Ca2ThS3 (P-3m1)
functional: DFT (PBEsol)
formation energy: -2.07 eV per atom

monoclinic C2H6O2Se (C2/c)
functional: r²SCAN+D4
formation energy: -0.25 eV per atom

tetragonal ordered Ga0.5Al0.5N (P4/mmm)
functional: PET-OMAD-S (machine-learned potential)
formation energy: -0.76 eV per atom

rhombohedral LiNO3 (R-3c)
functional: HSE06 hybrid DFT
formation energy: -0.95 eV per atom
measured: formation enthalpy = -482.9 kJ/mol (298.15 K, National Bureau of Standards evaluation of thermochemical measurements)

rhombohedral Ni3Gd (R-3m)
functional: r2SCAN meta-GGA
formation energy: -0.32 eV per atom

tetragonal Pb3AuBa (P4/nmm)
functional: r2SCAN meta-GGA
formation energy: -0.45 eV per atom

orthorhombic MoSi (Pnma), non-spin-polarized
functional: r2SCAN meta-GGA
formation energy: -0.34 eV per atom

hexagonal CuCaSb (P63/mmc)
functional: r2SCAN meta-GGA
formation energy: -0.79 eV per atom